Q: What does HSE06 give for the (011) surface of Y2WO6 (P212121) (ending in half a plane of O over O, from the bulk band edges)?
A: The conduction band minimum below the vacuum level is 2.24 eV.

Q: What does r2SCAN give for cubic LuNi4Sn (F-43m)?
A: The V/N is 13.8 Å3/atom.
Experiment gives LuNi4Sn (F-43m) a volume of 14.18 Å³/atom (diffraction).

Q: What does r2SCAN give for wurtzite Ge0.5Si0.5?
A: The maximum thickness-shear electromechanical coupling coefficient k² is 0.0 %, the maximum effective transverse piezoelectric coefficient e_31,f is 0.02 C m⁻² and the maximum thin-film energy harvesting figure of merit is 0 GPa.

Q: What does r2SCAN give for Mg3Ni2Ge (Fd-3m)?
A: The mean Bader atomic volume of magnesium is 7.1 Å^3, the mean Bader atomic volume of nickel is 25.8 Å^3 and the mean Bader atomic volume of germanium is 19.1 Å^3.

Task: estimate the r2SCAN+SOC result for Rb3LiZn2F8 (P-3m1).
Answer: energy separation of the spin-split valence bands 0.00 meV, k-linear spin-splitting coefficient of the valence band 0.00 eV Å, spin splitting Δ_CB 0.00 meV and linear spin-splitting coefficient of the conduction band 0.00 eV Å

Q: What does r2SCAN give for orthorhombic In2MgNi3 (Cmmm)?
A: The Ni–In nearest-neighbor distance is 2.62 Å and the Mg–Ni nearest-neighbor distance is 2.67 Å.

Task: estimate the r2SCAN result for tetragonal Al6CoLa (P4/mmm) (using the LaCoGa6 cell parameters).
Answer: elastic stiffness c33 209.5 GPa, elastic stiffness c44 53.22 GPa, VRH Poisson's ratio 0.262, speed of sound (longitudinal, polycrystalline) 6.638 km/s, transverse sound velocity v_t of the polycrystalline aggregate 3.768 km/s and Debye temperature (elastic) 476.7 K

Task: estimate the r2SCAN result for monoclinic K2O2SeTi (C2/c).
Answer: distance to the convex hull 20 meV per atom, energy of cohesion 4.75 eV/atom and calculated density 3.19 g/cm3

Q: What does PBEsol give for orthorhombic Cd5Cu (Pmmm)?
A: The bulk modulus K is 67 GPa.

Task: estimate the PBEsol+DMFT result for IrCo2PtAl4 (R-3m).
Answer: maximum PM-phase persistent d-shell moment 0.525 Bohr magnetons, largest unscreened (instantaneous) d-shell local moment 1.401 Bohr magnetons and quasiparticle mass renormalisation 1.901

Q: What does r2SCAN+rVV10 give for rhombohedral BaSiF6(11-20) on rhombohedral RbErO2(0001)?
A: The W_sep is 0.21 J/m², the minimum atom–atom distance between film and substrate is 2.94 Å and the interface dipole potential step ΔV is -0.04 eV.

Task: estimate the r2SCAN result for tetragonal Cl2In2O5Ra3 (I4/mmm).
Answer: electron density-of-states effective mass 0.30 m_0, N_c at room temperature 4.1e+18 per cm³, gap to the next-higher conduction band 1.06 eV, hole effective mass 0.93 m_0, valence-band density-of-states effective mass 2.4 m_0 and N_v at room temperature 9.6e+19 per cm³

Task: estimate the r2SCAN+rVV10 result for tetragonal AsBaRu (P4/nmm).
Answer: Ba-site V_zz -11.6 ×10²¹ V/m², EFG asymmetry (Ba) 0.00, absolute value of the nuclear quadrupole coupling constant of barium 66.1 MHz, highest Ba NQR frequency 33.1 MHz, Ru-site V_zz 3.31 ×10²¹ V/m² and EFG asymmetry (Ru) 0.00

Task: estimate the r2SCAN result for orthorhombic AlGe2Y2 (Immm).
Answer: ρ × λ (worst axis) 23.9 ×10⁻¹⁶ Ω m²

Q: What does r2SCAN+rVV10 give for the (105) surface of BiSc5Te4 (Immm)?
A: The surface energy γ is 0.58 J/m².

Task: estimate the r2SCAN result for orthorhombic Ce2HfSe5 (Pnma).
Answer: electron density-of-states effective mass 0.66 m_0, N_c at room temperature 1.3e+19 per cm³, energy separation to the next conduction band of the same spin 0.12 eV, absolute energy difference between the majority- and minority-spin conduction band edges 0.27 eV, hole effective mass 13 m_0 and valence-band density-of-states effective mass 5.4 m_0

Q: What does r2SCAN+SOC give for rhombohedral KTe2Y (R-3m)?
A: The Seebeck coefficient at zero doping and T = 900 K is -48 μV/K.

Q: What does PBEsol give for monoclinic Al3C2HfN2 (C2/m)?
A: The E_f is -0.45 eV/atom.

Q: What does r2SCAN+rVV10 give for monoclinic CuMnSnTe3 (P2_1/m)?
A: The magnitude of the Mn spin magnetic moment with spin-orbit coupling is 4.22 Bohr magnetons and the total spin moment (SOC included) is 4.33 μB per formula unit.

Task: estimate the r2SCAN result for Sr2SeS2 (C2/m).
Answer: minimum optical phonon frequency ω_min at the Γ point (imaginary modes negative) 33.50 cm⁻¹, direction-averaged optical dielectric constant 5.704 and zero-frequency electronic refractive index (directional average) 2.388

Task: estimate the r2SCAN result for rhombohedral La6NbO12 (R-3).
Answer: ρ × λ (worst axis) 186 ×10⁻¹⁶ Ω m² and transport spin polarization P_t -100 %

Q: What does HSE06 give for a pair made of C substituting for O and a Cu interstitial defect in sapphire (aluminium oxide) (remark: C_O–Cu_i(+4) may not be converged; a level of C_O–Cu_i may be missing)?
A: The E_b ((C_{O}-Cu_{i})[4+] from C_{O}[2+] + Cu_{i}[2+], isolated defects minus complex) is 0.28 eV.

Task: estimate the r2SCAN result for tetragonal Cu2O6Sr3 (I4/mmm).
Answer: second-order elastic constant C11 199 GPa, second-order elastic constant C12 104 GPa, second-order elastic constant C13 63.3 GPa, second-order elastic constant C33 201 GPa, second-order elastic constant C44 53.3 GPa and second-order elastic constant C66 83.4 GPa

Task: estimate the HSE06 result for a H interstitial defect in monoclinic HgTe3Zn2 (Cc).
Answer: (1+/1-) thermodynamic transition level above the valence band edge 1.16 eV and (1+/1-) thermodynamic transition level below the conduction band edge 0.27 eV